Calculated properties

Sr2YCu2AlO7 (Ima2); DFT-r2SCAN; hole mass (along b): 0.33 m_e; hole mass (along c): 0.51 m_e
Cu2NiS4Si (Fmm2); DFT-r2SCAN; states at the Fermi level: 0.19 per eV per atom
Ag2FeSe8Sn3 (R-3m); DFT-r2SCAN; energy of formation: -0.36 eV/atom
BiPt6Sn (P4/mmm); DFT-r2SCAN; mean Bader basin volume (Pt): 17.6 Å³; mean Bader basin volume (Sn): 13.4 Å³; mean Bader basin volume (Bi): 16.9 Å³
amorphous C58H42 at 1.477 g/cm³; r2SCAN+rVV10 (remark: a learned potential made the glass); Cahill-Pohl minimum thermal conductivity at 300 K: 1.5 W/(m K); Cahill-Pohl minimum thermal conductivity at high temperature: 2.0 W/(m K); longitudinal speed of sound: 6.82 km/s; transverse speed of sound: 3.89 km/s
CMgSbSc2 (P4/mmm); DFT-r2SCAN; permittivity at 633 nm (ε1): 8.0; permittivity at 633 nm (ε2): 11
NiO8Re2 (P-3m1); r2SCAN+rVV10; lattice constant a: 5.643 Å; density: 5.630 g/cm³; mean distance to the nearest neighbour: 1.747 Å; shortest distance from Ni to its first shell of neighbours: 1.989 Å; longest distance from Ni to its first shell of neighbours: 1.989 Å; vs expt.: a = 5.672 Å (single crystal, 295 K, single-crystal X-ray diffraction)
AlAuSe2 (Ibam); r2SCAN+rVV10; energy above hull: 1 meV/atom; cohesive energy: 3.88 eV/atom; density: 6.60 g/cm³; formation energy with spin-orbit coupling: -0.629 eV/atom
N2O3Zr3 (Cmcm), substitutional Al impurity at the Zr site, site 4c at 0 0.19 0.25; r2SCAN with HSE06 band edges (remark: further charges may be stable); zero phonon line (electron capture at charge 0): 3.42 eV; relaxation energy (electron capture at charge 0): 0.83 eV; mean phonon energy (electron capture at charge 0): 64 meV; lower bound on the Huang Rhys factor (electron capture at charge 0): 12.9; classical barrier to nonradiative capture (electron capture at charge 0): 2.02 eV; emission peak if radiative (electron capture at charge 0): 2.59 eV
KLaS4Si (P2_1); r2SCAN+rVV10 and r2SCAN; electron Frohlich coupling: 3.92; electron polaron binding: 104 meV; electron polaron mass: 3.8 m_e; mean longitudinal polar phonon: 25 meV
PNTe (P-1); r2SCAN+rVV10; energy above competing phases: 98 meV/atom; cohesive energy: 3.77 eV/atom
CoMn5O12 (C2/m), at 600 K; r2SCAN+U+rVV10; median free path (heat carriers): 31 nm; median speed (heat carriers): 5.2 km/s; median lifetime (heat carriers): 5.7 ps
BaLi2Sb2Sr(11-20) surface (P-3m1), 4.8 Å film; DFT (LDA); surface ionization energy: 3.39 eV
LiNbO3-type MgO3Sn, O vacancy defect, in the growth that favours it most; r2SCAN with HSE06 band edges (remark: further charges may be stable); formation energy with Fermi level at valence band top (charge +2): -3.52 eV; formation energy with Fermi level at valence band top (charge +1): -0.93 eV; formation energy with Fermi level at valence band top (charge 0): 1.93 eV
As2InK2Li (Cmce), substitutional Sn impurity at the In site, in the growth that favours it most; r2SCAN+rVV10 with HSE06 band edges; formation energy with Fermi level in mid gap: 0.16 eV
GeTa (P2_13); DFT-PBEsol; calculated band gap: 0.00 eV
AsCoGeO6 (C2/c); r2SCAN+U; nearest neighbours (As–O): 1.82 Å; nearest neighbours (Ge–O): 1.88 Å; nearest neighbours (Co–O): 2.03 Å
ThCr2Si2-type SrCo2Si2 (I4/mmm), dilute P solute; DFT-r2SCAN (remark: it replaces Si); heat of solution at saturation: 0.71 eV; change of volume: -2.1 Å³ per solute atom
ordered ZnTe0.125Se0.875 (F-43m); DFT-r2SCAN; mean linear thermal expansion (100 K): 4.5 ppm/K; mean linear thermal expansion (200 K): 7.5 ppm/K; mean linear thermal expansion (300 K): 8.3 ppm/K; mean linear thermal expansion (400 K): 8.6 ppm/K; mean linear thermal expansion (500 K): 8.7 ppm/K; mean linear thermal expansion (700 K): 8.9 ppm/K
Ba2In2O6Sr (I4/mmm); r2SCAN shifted to the HSE06 gap; refractive index at long wavelengths: 1.97; electronic permittivity: 3.88; refractive index at 589 nm: 2.04; birefringence at long wavelengths: 0.032; birefringence at 589 nm: 0.042; onset of direct absorption at 1 per μm: 3.05 eV
Ba3MgSn3 (C2/m); DFT-r2SCAN; field gradient Vzz (Mg): 0.46 ×10²¹ V/m²; field gradient's asymmetry (Mg): 0.59; quadrupole coupling size (Mg): 2.19 MHz; highest NQR line (Mg): 0.620 MHz
In7La (Fm-3m); DFT-r2SCAN; field gradient Vzz (La): 0.00 ×10²¹ V/m²
Lu2ZrO5 (C2/c); SevenNet-l3i5 (machine-learned potential); volume: 13.9 Å³/atom
C20H22CuO4 (P-1); DFT-HSE06; calculated least direct gap: 3.25 eV